Simulation summary

r2SCAN predicts that CaPdZnSi₂ (I4̄m2) has a magnitude of the Pd quadrupole coupling constant of 22.4 MHz, a Pd NQR frequency ν_NQR (highest line) of 6.73 MHz, a principal component of the electric field gradient at the zinc site of -1.24 ×10²¹ V/m², a zinc electric field gradient (EFG) asymmetry parameter of 0.00, a magnitude of the Zn quadrupole coupling constant of 3.66 MHz and a Zn NQR frequency ν_NQR (highest line) of 1.10 MHz.

r2SCAN+U predicts that α-Fe2O3 (R-3c) has a 11 component of the elastic stiffness tensor in Voigt notation of 360 GPa, a 12 component of the elastic stiffness tensor in Voigt notation of 170 GPa, a 13 component of the elastic stiffness tensor in Voigt notation of 142 GPa, a 33 component of the elastic stiffness tensor in Voigt notation of 319 GPa, a 44 component of the elastic stiffness tensor in Voigt notation of 89.3 GPa and a 14 component of the elastic stiffness tensor in Voigt notation of 13.5 GPa. When it is measured, the C11 is 355.9 GPa (single crystal, 298 K, ultrasonic), the C33 is 299.2 GPa (single crystal, 298 K, ultrasonic) and the C44 is 85.69 GPa (hematite, single crystal, 298 K).

r2SCAN+rVV10 predicts that C32H26N2O12 (P-1) has a principal component of the electric field gradient at the nitrogen site of -8.04 ×10²¹ V/m², a nitrogen electric field gradient (EFG) asymmetry parameter of 0.28, a magnitude of the N quadrupole coupling constant of 3.98 MHz and a N NQR frequency ν_NQR (highest line) of 3.26 MHz.

r2SCAN predicts that Nb₂MnFe₃ (P6₃/mmc) has a d ln M/d ln V of 1.46 and a bulk modulus (K) of 163 GPa.